1. NiLa3BSe7 (P63): DFT (r2SCAN) formation energy from the elements -1.6 eV/atom
2. ericlaxmanite (Cu4O9As2): DFT (r2SCAN) mean atomic volume 12 A^3/atom [experiment: volume 12.00 Å³/atom (diffraction)]